Compound & Space group & Case & Method & Remark & Result & measured \\
\hline
Rb$_{4}$PbP$_{2}$S$_{8}$ & Ibam & - & r2SCAN+rVV10 & - & 4p orbital population per Rb atom (occupied states) 6.0; occupied Rb 4p band center relative to the valence band maximum -10.17 eV; 6s orbital population per Pb atom (occupied states) 2.0; occupied Pb 6s band center relative to the valence band maximum -6.62 eV; 6p orbital population per Pb atom (occupied states) 1.4; 3p orbital population per P atom (occupied states) 2.8 & - \\
Al2SiO5 & Pnnm & - & G0W0+BSE & - & reflectance at 589 nm 5.989 %; n(589 nm) 1.648; n(193 nm) 1.831; imaginary refractive index (193 nm) 0.000 & refractive index 1.64 (andalusite, at 589 nm, single value) \\
CoPdP & P4/nmm & - & r2SCAN + spin-orbit coupling & The undoped crystal's own electrons and holes change the coefficient by 10 μV/K or more up to 10²¹ per cm³ at 300 K, up to 10²¹ at 600 K and up to 10²¹ at 900 K, and the second set's often at heavier doping and lower temperature too. Those values, of which some even have their sign reversed, hang on the overlap, and on giving electrons and holes the same relaxation time. r2SCAN can close a real gap. HSE06 gives these bands no gap & undoped electrical conductivity over relaxation time at 300 K 120 ×10¹⁸ per Ω m s; undoped electrical conductivity over relaxation time at 600 K 120 ×10¹⁸ per Ω m s; undoped electrical conductivity over relaxation time at 900 K 130 ×10¹⁸ per Ω m s & - \\
Cs$_{4}$CaGe$_{3}$Br$_{12}$ & Im$\bar{3}$m & - & r2SCAN+rVV10 & - & ΔE$_{hull}$ 20 meV/atom; cohesive energy E$_{c}$ 3.24 eV atom⁻¹; density ρ 4.26 g/cc & - \\
V$_{3}$MnSe$_{8}$ & R$\bar{3}$m & - & rev-vdW-DF2 & not the ground state & DOS near E$_{F}$ (about ±0.4 eV) 0.700 states/eV per atom; spin polarization ratio near the Fermi energy 18.47 %; maximum local spin moment 2.788 μB & - \\
CrSn2 & Fddd & 119Sn Mössbauer spectrum & DFT (r2SCAN) & - & average Mössbauer isomer shift (IS) referenced to CaSnO$_{3}$ or SnO$_{2}$ 2.36 mm/s & - \\
BaDy$_{2}$NiO$_{5}$ & Immm & - & hybrid DFT (HSE06) & 4f levels left out & calculated E$_{g}$ (direct) 3.83 eV & - \\
Y$_{3}$VPt$_{12}$ & P4/mmm & - & DFT (r2SCAN) & - & ΔE$_{f}$ -0.91 eV atom⁻¹ & - \\
K$_{8}$Bi$_{2}$Te & Immm & - & r2SCAN+rVV10 & - & hole effective mass along a 1.0 m₀; effective mass of holes in the b direction 5.9 m₀; hole effective mass along c 6.7 m₀ & - \\
SrSiAsP & I2$_{1}$2$_{1}$2$_{1}$ & - & PET-OMat-S (machine-learned potential) & - & ΔE$_{f}$ -0.64 eV atom⁻¹ & - \\
RbTiBr$_{3}$ & P$\bar{1}$ & - & r2SCAN+U+rVV10 & - & zz component of the Rb electric-field-gradient tensor in its principal axis system 1.38 ×10²¹ V/m²; asymmetry parameter η of the Rb EFG tensor 0.50; unsigned quadrupole coupling constant (QCC) of Rb 4.45 MHz; highest zero-field quadrupole resonance frequency of the Rb nuclei 2.32 MHz & - \\
FeSnF$_{6}$ & P$\bar{1}$ & - & r2SCAN+U & - & average second-order on-site IFC of Fe atoms 186 N/m; average second-order on-site IFC of Sn atoms 556 N/m; average second-order on-site IFC of F atoms 131 N/m & - \\
RbMn(CN)3 & P21/c & Rb 3d5/2 core level & hybrid DFT (HSE06) & - & core-level binding energy referenced to the VBM 108.70 eV & - \\
Cs2MgSi4Te8 & I-42m & - & hybrid DFT (HSE06) & - & calculated E$_{g}$ (direct) 2.39 eV; bandgap calculated with spin–orbit coupling (SOC) 2.33 eV & - \\
Fe2Ni3Pt4 & Fmm2 & - & MS-B86bl & doubtful: it includes the strain energy of another functional's geometry & ΔE$_{f}$ -0.22 eV atom⁻¹ & - \\
GdPd$_{3}$ & Pm$\bar{3}$m & - & AM05 & - & volume per atom 16.9 A^3/atom & volume 16.98 Å³/atom (diffraction) \\
NaIn$_{2}$VF$_{6}$ & R$\bar{3}$m & - & r2SCAN+U & - & average QTAIM atomic volume of Na 7.8 Å3; average QTAIM atomic volume of In 25.5 Å3; average QTAIM atomic volume of V 7.6 Å3; average QTAIM atomic volume of F 14.2 Å3 & - \\
Sb2TeS2 & C2/m & - & strained cells' stresses (r2SCAN+rVV10) & - & P-wave modulus (AMSET input) 38 GPa & - \\
Ag2SiO3 & P212121 & - & DFT (r2SCAN) & - & electron density-of-states effective mass 0.51 m₀; N$_{c}$ at 300 K 9.1e+18 cm^-3; CB1–CB2 separation 1.44 eV; m$_{h}$* 2.7 m₀; DOS effective mass m*$_{DOS}$ (holes) 3.7 m₀; 300 K effective density of valence-band states N$_{V}$ 1.8e+20 cm^-3 & - \\
C$_{3}$H$_{7}$NO$_{2}$ & P$\bar{1}$ & at 2 GPa & HSE06+BSE & - & binding energy E$_{b}$ of the lowest-energy direct exciton 3.283 eV; energy of the lowest optically active exciton 5.931 eV; refractive index n at 589 nm with electron-hole interaction 1.657 & - \\
La$_{2}$RhGe & P2$_{1}$/m & - & DFT (r2SCAN) & - & C$_{abs}$/V of a small sphere in water (400–700 nm) 15 μm²/μm³; C$_{abs}$/V of a small sphere in water (700–1350 nm) 5.8 μm²/μm³ & - \\
NbMn4In & F-43m & - & DFT (r2SCAN) & - & net spin moment 0.00 μB per atom & - \\
M-type lutetium orthotantalate & - & nitrogen-on-oxygen substitution (N$_{\mathrm{O}}$), site 8f at 0.25 0.47 0.22, in the growth that favours it most & r2SCAN with HSE06 band edges & - & charge-state +3 formation energy (E$_{F}$ at the VB maximum) -2.05 eV; charge-state +2 formation energy (E$_{F}$ at the VB maximum) -1.00 eV; charge-state 0 formation energy (E$_{F}$ at the VB maximum) 2.42 eV; charge-state -1 formation energy (E$_{F}$ at the VB maximum) 4.27 eV & - \\
Sc$_{2}$RuCo$_{3}$ & R$\bar{3}$m & - & SCAN+rVV10 & - & volume per atom 14.1 A^3/atom & - \\
InZr2S4 & P2/m & - & DFT (r2SCAN) & - & density ρ 3.92 g/cc; decomposition energy ΔE$_{d}$ (compound minus competing phases) 21 meV/atom; cohesive energy E$_{c}$ 5.17 eV atom⁻¹; density of states at the Fermi level 0.36 per eV per atom & - \\
zirconium dodecaboride (ZrB$_{12}$) & Fm$\bar{3}$m & - & DFT (r2SCAN) & - & real part of the dielectric function at 633 nm -0.28; imaginary part of the dielectric function at 633 nm 3.2 & - \\
YIrC & P4$_{2}$/mmc & - & DFT (r2SCAN) & - & CIE 1976 lightness 76; CIELAB red-green coordinate a* -4; CIE 1976 b* coordinate 7; chroma (C*$_{ab}$) 8 & - \\
LaMnN2 & C2 & - & DFT (r2SCAN) & - & bulk modulus 127 GPa & - \\
CaCuP2O7 & P21/c & - & B3LYP & - & calculated E$_{gap}$ 4.08 eV & - \\
KTl2TiCl6 & P-1 & - & r2SCAN+U+rVV10 & - & Ti local moment 0.83 μB & - \\
BaH6F8 & P-62c & - & r2SCAN shifted to the HSE06 gap & - & direct absorption edge (α = 1 μm⁻¹) 10.34 eV; calculated absorption onset energy minus bandgap 0.23 eV; direct absorption edge (α = 10 μm⁻¹) 10.96 eV; direct optical absorption coefficient α at λ = 589 nm 0.00 per μm; η$_{max}$ of an ideal 0.5 μm thick solar cell (direct transitions only) 0.0 % & - \\
ZrNiSi$_{2}$ & Immm & - & DFT (r2SCAN) & - & unscreened plasma frequency 2.42 eV; v$_{F}$,rms 3.43 ×10⁵ m/s; λ × ρ$_{0}$ 31.9 ×10⁻¹⁶ Ω m²; lowest plasma frequency ω$_{p}$ 1.86 eV; ω$_{p}$,max 2.86 eV; product of bulk resistivity and mean free path (ρ$_{0λ}$) along the optimal axis 23.2 ×10⁻¹⁶ Ω m² & - \\